Simulation summary

We ran r2SCAN+rVV10 on the Sb (0001)–NiSi (111) interface and found that its work of separation is 1.07 J/m², its work of adhesion (at most twice the metal's surface energy) is 0.60 J/m², its contact angle is 0 degrees and its spacing is 1.58 Å.
As measured, Ag2MoO4 (Fd-3m) has an optical gap of 3.38 eV (the highest of five samples, the lowest being 3.30 eV, at an unstated temperature, by diffuse reflectance, on a powder). We ran GLLB-SC on cubic Ag₂MoO₄ (silver orthomolybdate) (Fd-3m, #227) (structure relaxed at the r²SCAN level) and found that its theoretical band gap is 4.04 eV.
When BeAl2O4 (Pnma) is measured, the band gap is 9.0 eV (single crystal, 300 K, estimate from VUV reflection and luminescence excitation spectra). We ran G₀W₀@HSE06 on olivine-type beryllium aluminium oxide (structure relaxed at the r²SCAN level) and found that its theoretical band gap is 10.34 eV.
We ran HSE06 on monazite-type strontium selenate and found that its theoretical band gap is 5.97 eV.
We ran r2SCAN shifted to the HSE06 gap on rhombohedral K₂PtI₆O₁₈ (R-3, #148) and found that its refractive index at 589 nm (across c) is 2.12 and its refractive index at 589 nm (along c) is 2.17.
When monoclinic W₂Hf₄C₃P₃ (C2/c, #15) is calculated with r²SCAN, the nearest neighbours (W–C) is 2.15 Å, the nearest neighbours (Hf–C) is 2.27 Å and the nearest neighbours (W–P) is 2.57 Å.
We ran r2SCAN with HSE06 band edges on Ge on As's site in ZnAs2 (P21/c) (site 4e at 0.39 0.58 0.72, in the growth that favours it most) and found that its formation energy with Fermi level at valence band top (charge 0) is 1.11 eV and its formation energy with Fermi level at valence band top (charge -1) is 1.14 eV.
When monoclinic MoNb₂S₅Se (Cm, #8) is calculated with rVV10, the lowest optical phonon at the zone centre (negative if imaginary) is 95.62 cm⁻¹.
When tetragonal Ag₃NaK₄O₄ (I-42m, #121) is calculated with PBEsol, the highest zone-centre vibration of the computed cell is 323.5 cm⁻¹.
We ran r²SCAN on orthorhombic Cs₂TeI₃Cl₃ (Fmm2, #42) and found that its energy of formation is -1.29 eV per atom.
When monoclinic IrRh₆Fe₂ (C2/m, #12) is calculated with r²SCAN, the resistivity times mean free path along worst axis is 19.0 ×10⁻¹⁶ Ω m².
When Ruddlesden-Popper RuBa₂O₄ is calculated with r²SCAN, the net moment is 0.29 μB per atom.
When Li in an interstitial position (Liᵢ) in orthorhombic Nb₂O₁₄S₃ (Pna2₁, #33) is calculated with r2SCAN with HSE06 band edges, the emission width at 300 K (hole capture at charge 0) is 0.54 eV.
We ran r2SCAN+rVV10 on RbCu2TaSe4 (Ama2) and found that its mean Bader basin volume (Rb) is 29.0 Å³, its mean Bader basin volume (Cu) is 14.6 Å³, its mean Bader basin volume (Ta) is 15.0 Å³ and its mean Bader basin volume (Se) is 33.7 Å³.
When tetragonal Ag₄Mg₈Ba (I4/mmm, #139) is calculated with r²SCAN, the bulk modulus is 48 GPa.
We ran r2SCAN+rVV10 on P63/mmc Ru(0001) on I4/mmm Ba4As2O(110) and found that its shortest distance across is 2.49 Å and its interface dipole is 3.22 eV.
When the cubic BaSe (100)/cubic Rb₂TeCl₆ (100) heterointerface is calculated with r2SCAN+rVV10 with HSE06 band edges, the valence offset (film less substrate) is 1.50 eV and the conduction offset (film less substrate) is 1.10 eV.
We ran r²SCAN on Sc2CuAl3 (Pmm2) and found that its permittivity at 633 nm (ε1) is -4.1 and its permittivity at 633 nm (ε2) is 15.
When cubic Au₆SiBi₂ (Fm-3m, #225) is calculated with HSE06, the theoretical band gap is 0.00 eV.
We ran r²SCAN on triclinic Co₂La₄Ca (P-1, #2) and found that its field gradient Vzz (Ca) is -1.47 ×10²¹ V/m², its field gradient's asymmetry (Ca) is 0.39, its quadrupole coupling size (Ca) is 1.45 MHz, its highest NQR line (Ca) is 0.307 MHz, its field gradient Vzz (Co) is 10.8 ×10²¹ V/m² and its field gradient's asymmetry (Co) is 0.19.
We ran r²SCAN on YAuZn4 (P-6m2) and found that its permittivity at 633 nm (ε1) is -3.1 and its permittivity at 633 nm (ε2) is 17.
We ran r²SCAN on tetragonal Cu₂CaS₂ (I4₁/amd, #141) and found that its energy above hull is 69 meV/atom, its cohesive energy is 4.21 eV/atom and its density is 3.90 g/cm³.
We ran r²SCAN on tetragonal CuPdAsO (P4/nmm, #129) ((001) plane strained biaxially by +1.5%, remaining dimensions unchanged) and found that its mean distance to the nearest neighbour is 2.241 Å, its shortest distance from O to its first shell of neighbours is 2.006 Å and its longest distance from O to its first shell of neighbours is 2.006 Å.
When Nb3P (P42/n) is calculated with PBEsol, the highest phonon energy is 49 meV.